Formula	Space group	measured	Functional	Bulk modulus [GPa]
half-Heusler GdPdBi	-	-	optB88-vdW	77
Ba2Ir4Sn3Sb	P-4m2	-	r²SCAN	108
CsMoO2F3	Imma	-	r²SCAN	23
Y2CdSe4	Imma	-	r2SCAN+rVV10	52
ordered Ga0.75Al0.25P0.75Sb0.25	Amm2	-	GFN1-xTB (tight binding)	66
MnOsB2	P-6m2	-	r²SCAN	220
Sc5Mg4Pt4	I4/m	-	r²SCAN	92
La2W3O12	C2/c	bulk modulus = 63.4 GPa (powder, diamond-anvil-cell XRD to 6 GPa)	r²SCAN	62
Ti3Al2O	P4132	-	r2SCAN+rVV10	161
TaIrGa	P-62m	-	r²SCAN	242
LaCuAgGe2	I-4m2	-	PET-OMat-S (machine-learned potential)	85
Bi2CdMnO6	C2/c	-	r2SCAN+U	112